Computed values

[r2SCAN] PtB in P-3m1: resistivity ρ at 300 K = 12.0 μΩ-cm
[r2SCAN] La3Ge2Si4 in C2/m: imaginary part of the dielectric constant due to interband transitions at 0.5 eV = 61, imaginary part of the dielectric constant due to interband transitions at 0.75 eV = 38, imaginary part of the dielectric constant due to interband transitions at 1 eV = 34, imaginary part of the dielectric constant due to interband transitions at 1.25 eV = 29, imaginary part of the dielectric constant due to interband transitions at 1.5 eV = 26, imaginary part of the dielectric constant due to interband transitions at 2 eV = 16
[HSE06] Ca2ZnP2 in Cmc2_1: calculated E_g = 1.71 eV
[r2SCAN+U] 2H-CuFeO2 in P63/mmc: average linear TEC at T = 1000 K = 7.9 ×10⁻⁶ K⁻¹, average linear TEC at T = 1300 K = 8.0 ×10⁻⁶ K⁻¹
[r2SCAN+rVV10] TaBS in P-3m1: unscreened plasma energy of the conduction electrons = 2.96 eV, minimum unscreened ħω_p over polarizations = 0.64 eV, lowest plasmon frequency = 22.81 eV, percentage of solar radiation absorbed by an opaque slab = 55 %, visible transmittance T_vis at a film thickness of 10 nm = 39 %, width of the hyperbolic frequency range = 0.00 eV
[Stillinger-Weber (force field)] Cd5SSeTe3 in R3m, biaxially strained by +4.5% in the (0001) plane, cell otherwise fixed: total energy per atom referenced to zero strain = 41.44 meV per atom, average of the two in-plane principal stresses (tension taken as positive) = 4.446 GPa
[r2SCAN, harmonic] Ti3AlC4 in Pm-3m: lowest zone-centre optical mode frequency calculated with r2SCAN (negative if imaginary) = 241 1/cm, r2SCAN maximum zone-center phonon frequency without the nonanalytic correction = 613 1/cm, lowest phonon frequency at cell-doubling wave vectors from r2SCAN (negative values denote imaginary modes) = 182 1/cm, wavenumber of the largest imaginary mode at the r²SCAN level (written as negative, 0 if absent) = 0 1/cm, highest phonon frequency calculated with r2SCAN = 729 1/cm, first moment of the normalized r2SCAN phonon density of states = 423 1/cm
[r2SCAN] InGa2SnO6 in Pnnm: mass density = 6.55 g/cm³, energy above the lowest-energy combination of other phases = 135 meV per atom, energy of cohesion = 4.63 eV/atom, density of states at the Fermi level = 0.08 per eV per atom
[PBEsol+DMFT] MnP-type RuP, P = 8 GPa: largest local d moment surviving at long times in the paramagnet = 0.149 μ_B, largest unscreened (instantaneous) d-shell local moment = 1.447 μ_B, m*/m_band = 1.210
[r2SCAN with HSE06 band edges] Al2Sn(BO3)2F2 in I4_1/amd, In_Sn: ZPL (e⁻ capture at q = 0) = 2.91 eV, relaxation energy for electron capture in charge state 0 = 1.29 eV, ⟨ħω⟩ (e⁻ capture, initial q = 0) = 57 meV, lower-bound Huang-Rhys factor for capture of an electron by the defect with charge 0 = 22.8, classical barrier height E_b for radiationless electron capture at defect charge 0 = 0.51 eV, luminescence peak if a centre of charge 0 captures an electron radiatively = 1.62 eV
[r2SCAN+rVV10 shifted to the HSE06 gap] Li6I5Br in C2/m: direct absorption edge (α = 1 μm⁻¹) = 5.41 eV, calculated optical absorption onset relative to E_g = 0.27 eV, direct absorption edge (α = 10 μm⁻¹) = 5.85 eV, direct optical absorption coefficient α at λ = 589 nm = 0.00 per μm, ideal solar cell efficiency η (thickness L = 0.5 μm, direct absorption) = 0.0 %
[r2SCAN with HSE06 band edges] diamond (C), Na_C: (−2/−1) defect level above the top of the valence band = 4.20 eV, (−2/−1) defect level below the bottom of the conduction band = 1.10 eV, (−3/−2) defect level above the top of the valence band = 4.91 eV, (−3/−2) defect level below the bottom of the conduction band = 0.39 eV
[HSE06] C22H30CdCl2N10O6S2 in P-1: calculated smallest valence-to-conduction band separation at the same k-point = 2.79 eV, calculated band gap including spin-orbit coupling = 2.71 eV
[HSE06] SiNO glass (atomic ratio Si:N:O = 36.4:18.2:45.5), Br_O (remark: this method failed its lab check in oxides; a learned potential made the glass; HSE06 spreads holes too much in silica; the carrier often lies away from the defect): σ of ε(+1/0) − E_VBM over sites = 0.70 eV
[HSE06+SOC] Al2SnO(BO3)2 in R32, electrons: 300 K Seebeck coefficient when doped to 1e+18 carriers per cubic centimeter = -682 uV/K, 300 K Seebeck coefficient when doped to 1e+19 carriers per cubic centimeter = -484 uV/K, 300 K Seebeck coefficient when doped to 1e+20 carriers per cubic centimeter = -289 uV/K, 300 K Seebeck coefficient when doped to 1e+21 carriers per cubic centimeter = -116 uV/K
[r2SCAN+U] Ra2NiF6 in I4/mmm: mean atomic volume = 15.8 Å^3/atom
[HSE06] Ag2HgGeSe4 in I-4: calculated smallest valence-to-conduction band separation at the same k-point = 0.79 eV
[WC] CoPtSi4 in P4/mmm: N(E) within ~0.2 eV of E_F = 0.211 states/eV per atom
[r2SCAN+SOC] SrPtSi in P213, electrons (remark: The undoped crystal's own electrons and holes change the coefficient by 10 μV/K or more up to 10²¹ per cm³ at 300 K, up to 10²¹ at 600 K and up to 10²¹ at 900 K, and the second set's often at heavier doping and lower temperature too. Those values, of which some even have their sign reversed, hang on the overlap, and on giving electrons and holes the same relaxation time. HSE06 gives these bands no gap): 300 K Seebeck coefficient when doped to 1e+18 carriers per cubic centimeter = 7 uV/K, 300 K Seebeck coefficient when doped to 1e+19 carriers per cubic centimeter = 7 uV/K, 300 K Seebeck coefficient when doped to 1e+20 carriers per cubic centimeter = 7 uV/K, 300 K Seebeck coefficient when doped to 1e+21 carriers per cubic centimeter = 6 uV/K
[HSE06] hexagonal BN, Mg_B–N_B: pairing energy (Mg_B^+1 + N_B^+1 ⇌ (Mg_B–N_B)^+2, energy cost of separating the pair) = 1.34 eV, pairing energy (Mg_B^0 + N_B^+1 ⇌ (Mg_B–N_B)^+1, energy cost of separating the pair) = 2.06 eV, pairing energy (Mg_B^-1 + N_B^+1 ⇌ (Mg_B–N_B)^0, energy cost of separating the pair) = 2.04 eV, pairing energy (Mg_B^-1 + N_B^0 ⇌ (Mg_B–N_B)^-1, energy cost of separating the pair) = 0.53 eV
[GW (G0W0 from r2SCAN)] Ca2SiB2O7 in P-42_1m: calculated smallest valence-to-conduction band separation at the same k-point = 9.24 eV, quasiparticle renormalization factor Z at the VBM = 0.81, quasiparticle renormalization factor Z at the CBM = 0.86
[r2SCAN+rVV10] Pb2Sb2S5 in Pnma: pressure derivative of the band gap = -32.1 meV/GPa, calculated band gap volume deformation potential = 1.08 eV, calculated hydrostatic deformation potential of the lowest direct gap (dE/d ln V) = 0.80 eV, bulk modulus under hydrostatic loading = 33.6 GPa
[r2SCAN] YCo2Sb2 in I4/mmm: size of the spin moment per cobalt atom with spin-orbit interaction included = 0.97 μ_B, total spin moment M_spin with spin–orbit coupling (SOC) = 1.74 μB per formula unit
[HISS+SOC] CaB2TiO6 in R-3c, using the CaB2HfO6 cell parameters: calculated min. direct gap = 5.747 eV
[r2SCAN+rVV10] SiAlBZnOx glass (Si:Al:B:Zn = 49:22:21:8) (remark: a learned potential made the glass): constant-volume specific heat (harmonic approximation, 100 K) = 0.275 J/(g K), constant-volume specific heat (harmonic approximation, 150 K) = 0.422 J/(g K), constant-volume specific heat (harmonic approximation, 200 K) = 0.547 J/(g K), constant-volume specific heat (harmonic approximation, 250 K) = 0.652 J/(g K), constant-volume specific heat (harmonic approximation, 300 K) = 0.740 J/(g K), constant-volume specific heat (harmonic approximation, 400 K) = 0.875 J/(g K)
[r2SCAN0] PoO2 in Fm-3m, Sb_Po, substitution level 1/16 (remark: doubtful): calculated largest gap near E_F = 1.938 eV
[mBEEF] SnSSe in C2/c, sheet, 3 layers (remark: doubtful): effective mass of electrons = 0.41 mₑ
[r2SCAN with HSE06 band edges] SbO(AsO4) in P2_12_12_1, Sb_i, under the most favorable growth conditions for the defect (remark: further charges may be stable): E_form at the VBM (q = +3) = -5.04 eV, E_form at the VBM (q = +2) = -2.15 eV, E_form at the VBM (q = +1) = -0.18 eV
[evGW@r2SCAN] Ba2ZnS3 in Pnma, +1.6% isotropic strain within the (001) plane: calculated E_g = 3.55 eV; vs observed: unstrained Ba2ZnS3 (Pnma): band gap = 3.18 eV (powder, optical absorption spectrum)
[r2SCAN+SOC] TiNb(PO4)3 in R3c, electrons in the conduction band (remark: The electrons are so heavy that they may hop rather than move in bands, which the calculation assumes): 300 K Seebeck coefficient when doped to 1e+18 carriers per cubic centimeter = -741 uV/K, 300 K Seebeck coefficient when doped to 1e+19 carriers per cubic centimeter = -543 uV/K, 300 K Seebeck coefficient when doped to 1e+20 carriers per cubic centimeter = -345 uV/K, 300 K Seebeck coefficient when doped to 1e+21 carriers per cubic centimeter = -152 uV/K
[r2SCAN+rVV10] BaSrOTe in Cmcm: zz component of the Ba electric-field-gradient tensor in its principal axis system = -23.4 ×10²¹ V/m², η of the EFG at Ba = 0.57, absolute value of eQV_zz/h at the barium nucleus = 134 MHz, highest nuclear quadrupole resonance frequency of barium = 70.4 MHz, zz component of the Sr electric-field-gradient tensor in its principal axis system = -18.7 ×10²¹ V/m², η of the EFG at Sr = 0.12
[PBEsol] BaCaAu2Ag2 in P-3m1, P = 4 GPa: min. optical phonon freq. at Γ (imag. as negative) = 53.42 1/cm